DFT results

Cd2GeO4 (space group Pna2_1) by HSE => computed least direct gap 2.54 eV
alpha-ZnCl2 by r2SCAN+rVV10 => volume 24 Å³/atom; vs observed: ZnCl2 (P21/c): volume = 25.10 Å³/atom (diffraction)
K2Eu2OS2 (space group I4/mmm) by GGA-PBE => density 4.14 g/cm³, energy above competing phases 83 meV/atom, cohesive energy 3.92 eV/atom, states at Fermi level 0.14 per eV per atom
Ba2VWO6 (space group Fm-3m) by HSE => net moment 0.0 μB/atom
NbI5 (space group I4) by r2SCAN+rVV10 => net moment 0.0 μB/atom
Zn6S5Se (space group P3m1) by HSE06@PBE => computed smallest direct gap 2.733 eV
RbCrCl3 (space group P4/mbm) by r2SCAN+U => largest atomic moment 3.48 μB, magnetisation 0.37 T, lead of parallel spins over the best other order 6 meV per magnetic atom
Sn4SSe7, neutral sulfur-on-selenium antisite (SSe) (site 4 of 7) in a sheet, supercell of 36 atoms by HSE (remark: doubtful) => ionization energy 6.7 eV
Ag3SnF7 (space group Cm) by r²SCAN => energy of formation -1.9 eV/atom
SrMgSbH (space group P3m1) by r2SCAN, of the electrons alone, at long wavelengths => refractive index 2.769, birefringence 0.165
ScNiAl2 (space group Cmcm) by r²SCAN => volume 16 Å³/atom
ZnTe (dopant: P, doping density: 10^17.65/cm³, growth: 750 °C at anion share 0.6) by HSE (33% exact exchange) defect energies in mass action => log10 of the holes per cm³ 17.56, supersaturation -0.349 eV
YCo4P3 (space group P4/mmm) by GGA-PBE (remark: metallic, and in good metals electrons carry most of the heat) => Debye mean of the sound speeds 4.28 km/s, highest sound speed in any direction 7.08 km/s, lowest sound speed in any direction 3.51 km/s, acoustic impedance of a polycrystal 45.2 MRayl, least lattice thermal conductivity at 300 K by Cahill's model 1.20 W/(m K)
Na3As (space group P6_3cm), missing sodium atom (VNa) by the study of a defect (r2SCAN, against HSE06's band edges) => defect's formation energy in mid-gap, under the growth that favours it 0.81 eV
InGaN2 (space group R-3m), biaxially strained by -2% in the (0001) plane by GFN1-xTB (tight binding) => energy relative to the unstrained cell 6.620 meV/atom, mean in-plane stress, positive in tension -4.353 GPa
Cs2VO2(AsO4) (space group Pmc2_1) by r²SCAN => density 4.17 g/cm³, energy above competing phases -11 meV/atom, cohesive energy 4.71 eV/atom
CdI2-type MgI2, isolated sheet, 2-layer by r2SCAN+D3(BJ) => cleavage energy 0.2 J/m2
NaSc3Bi2Te2 (space group R-3m) by phonons alone in PBEsol, at 300 K => mean free path of electrons at 300 K 14.2 nm
MgAu3 (space group P6_3/mmc) by r²SCAN => volume 17 Å³/atom; vs observed: MgAu3 (Cmcm): volume = 16.92 Å³/atom (diffraction)
Li2GeI4 (space group Fmm2) by r²SCAN => net moment 0.0 μB/atom
EuRhIn (space group Pnma) by r²SCAN => density 9.08 g/cm³, cohesive energy 3.99 eV/atom, states at Fermi level 0.80 per eV per atom
Cs2PdBr3Cl (space group Amm2) by DFT-LDA => computed band gap 1.4 eV
α-Na2PtO3 by r²SCAN => density 7.16 g/cm³, energy above competing phases 6 meV/atom, cohesive energy 4.06 eV/atom
Cs2K2AuSb (space group P-6m2) by r2SCAN+rVV10 => energy of formation -0.4 eV/atom